Fr's ionization energy is 393 kJ/mol.

Ra's ionization energy is 509 kJ/mol.